Calculated properties

crystal & symmetry & system & functional & maximum site-projected spin moment [Bohr magnetons] & experiment \\
\hline
rosiaite-type NiSb2O6 & P-31m & at 3 GPa & r²SCAN & 1.712 & NiSb2O6 (P42/mnm) at ambient pressure: ordered moment = 1.6 μB (for Ni, 1.5 K, neutron powder diffraction) \\